Values from experiment

As measured, MgB2 (P6/mmm, Z = 1, single crystal, single-crystal X-ray diffraction) is found to have a unit cell volume of 29 Å³.

PrN (cubic, Fm-3m, 8 atoms per cell) was studied experimentally, and its unit cell volume equals 137.7 Å³.

As measured, SrMnO3 (4H hexagonal perovskite, P63/mmc, 20 atoms per cell, powder, diffraction) is found to have a unit cell volume of 234.2 Å³.

As measured, AgInTe2 (chalcopyrite, I-42d, Z = 4, polycrystal, X-ray powder diffraction) is found to have a unit cell volume of 522.6 Å³.

H4C5INO (Pna21, 48 atoms per cell, 100 K, diffraction) was studied experimentally, and its unit cell volume equals 628.6 Å³.

As measured, UCr2Si2 (ThCr2Si2 type, I4/mmm, 10 atoms per cell) is found to have a unit cell volume of 160.7 Å³.

BaF2 (fluorite, Fm-3m, 12 atoms per cell) was studied experimentally, and its unit cell volume equals 238.2 Å³.

Cs2NaFeCl6 (Fm-3m, Z = 4, 300 K, diffraction) was studied experimentally, and its unit cell volume equals 1106 Å³.

As measured, PdTe (NiAs type, P63/mmc, Z = 2, composition may deviate from nominal) is found to have a unit cell volume of 83.61 Å³.

As measured, CePt4Ge12 (filled skutterudite, Im-3, 34 atoms per cell) is found to have a unit cell volume of 638.3 Å³.

As measured, ZnGa2O4 (spinel, Fd-3m, Z = 8) is found to have a unit cell volume of 577.6 Å³.

As measured, KH2PO4 (tetragonal, I-42d, 32 atoms per cell, single crystal) is found to have a unit cell volume of 387.2 Å³.

As measured, KZnF3 (cubic perovskite, Pm-3m, Z = 1) is found to have a unit cell volume of 66.82 Å³.

NaK2Sb (P63/mmc, Z = 2, experimental value quoted from earlier work) was studied experimentally, and its unit cell volume equals 297.9 Å³.

YIr2 (MgCu2 type (C15), Fd-3m, Z = 8) was studied experimentally, and its unit cell volume equals 426.2 Å³.

CaSn3 (cubic, Pm-3m, Z = 1) was studied experimentally, and its unit cell volume equals 106 Å³.